DFT results

crystal  symmetry  case  method  V/N [Å³/atom]  measured
lithium oxide Li2O  Fm-3m, cubic  -  PBEsol  8.0  volume 8.19 Å³/atom (diffraction)
Sr3PCl3  Pm-3m, cubic  -  r²SCAN  31.2  -
anti-CdI2-type Ti2O  -  -  r²SCAN  12.1  -
primitive tetragonal LuRh4B4  -  -  r²SCAN  11.5  LuRh4B4 (Ccce): volume 11.36 Å³/atom (diffraction)
BaS·6H2O  Pmm2, orthorhombic  -  r2SCAN+rVV10  8.7  -
cubic BAs  F-43m  +1.5% biaxial strain in the (001) plane  PBE+D3  14.0  unstrained BAs (F-43m): volume 13.63 Å³/atom (diffraction)
Ca2ZnBi2  Pmc21  -  r2SCAN+rVV10  28.8  -
NaCu4P2  R-3m  -  r2SCAN+rVV10  14.7  -
TiNi2Sn  Fm-3m  -  LDA  13.3  volume 14.11 Å³/atom (diffraction)
In2Al2AsSb3  Pmm2  -  PBE  31.7  -
sodium sulfide Na2S  P6_3/mmc, hexagonal  -  r2SCAN+rVV10  19.8  Na2S (Fm-3m): volume 23.39 Å³/atom (diffraction)
CaNbO2N  Cc  -  r²SCAN  12.7  -
ordered AlP0.375As0.625  Pm, monoclinic  -2.4% uniaxial strain along [001]  LDA  21.1  -
Y3C  C2/m  -  r2SCAN+rVV10  25.8  -
Al  -  at 3 GPa  r²SCAN  15.5  Al (Fm-3m) at ambient pressure: volume 16.60 Å³/atom (diffraction)
Ga2PTe  R3m, rhombohedral  -  r2SCAN+rVV10  25.2  -
Cs2LiAlAs2  Ibam  -  r2SCAN+rVV10  28.4  -
NdNbO4  C2/c  -  r²SCAN  13.4  volume 13.14 Å³/atom (diffraction)
rutile-type OsO2  -  -  MACE-MPA-0 (machine-learned potential)  10.9  volume 10.75 Å³/atom (diffraction)
magnesium copper arsenide MgCuAs  P6_3mc, hexagonal  -  r²SCAN  16.4  MgCuAs (P4/nmm): volume 16.31 Å³/atom (diffraction)
lead hafnium ruthenium oxide Pb2HfRuO6  I4mm, tetragonal  -  PBEsol  13.0  -
B2 TiRu  Pm-3m, cubic  -  LDA  13.8  volume 14.42 Å³/atom (diffraction)
Ti-Li-Al compound TiLi2Al  Fm-3m, cubic  -  PBEsol  14.5  -
Ag  Fm-3m  -  LDA  16.0  volume 17.05 Å³/atom (293 K, diffraction)